{"compound": "GeSnO₂Cl₂", "space_group": "P4mm", "method": "r²SCAN+rVV10", "V/N [Å3/atom]": 16}
{"compound": "MoSi₂N₄", "space_group": "P6₃/mmc", "method": "r²SCAN+rVV10", "V/N [Å3/atom]": 10}
{"compound": "Tl3OsBr2Cl6", "space_group": "C2/m", "method": "r²SCAN+rVV10", "V/N [Å3/atom]": 30}
{"compound": "Sr₂CaI₆", "space_group": "C2/m", "method": "r²SCAN+rVV10", "V/N [Å3/atom]": 44}
{"compound": "C₁₆H₄Cl₄P₄", "space_group": "P1̄", "system": "at 1.5 GPa", "method": "r²SCAN+D3(BJ)", "V/N [Å3/atom]": 13}
{"compound": "LiGeSbTe₃", "space_group": "P3m1", "method": "HSE", "V/N [Å3/atom]": 28}
{"compound": "MnOsSi₂", "space_group": "P2₁", "system": "at 6 GPa", "method": "GGA-PBEsol", "V/N [Å3/atom]": 12}
{"compound": "Y₂Hf₃N₆", "space_group": "C2/m", "method": "r²SCAN", "V/N [Å3/atom]": 14}
{"compound": "K₂Zn₃SiAs₄", "space_group": "C222", "method": "r²SCAN", "V/N [Å3/atom]": 23}
{"compound": "Hg₄AsP₇", "space_group": "P1", "method": "GGA-PBEsol", "V/N [Å3/atom]": 23}
{"compound": "LiCo₂IO₆", "space_group": "R3", "system": "+0.75% biaxial strain in the (10-10) plane", "method": "CHGNet 0.3.0 (machine-learned potential)", "remark": "doubtful: the cells may differ in a second way, such as a distortion that only some of them made, so their differences needn't come from the stated change", "V/N [Å3/atom]": 11}
{"compound": "MgHfRhGa", "space_group": "F4̄3m", "method": "r²SCAN", "V/N [Å3/atom]": 17}
{"compound": "Sc4SnBiO", "space_group": "Cmcm", "method": "r²SCAN", "V/N [Å3/atom]": 21}
{"compound": "bismuth orthoborate", "space_group": "P2₁/c", "method": "MACE-MPA-0+D3(BJ) (machine-learned potential)", "V/N [Å3/atom]": 13, "expt.": "volume 13.07 Å³/atom (diffraction)"}
{"compound": "Mn₂FeCoNi₂", "space_group": "P3m1", "method": "MEAM (force field)", "V/N [Å3/atom]": 12}
{"compound": "MgTi₄N₅", "space_group": "Immm", "method": "r²SCAN", "V/N [Å3/atom]": 10}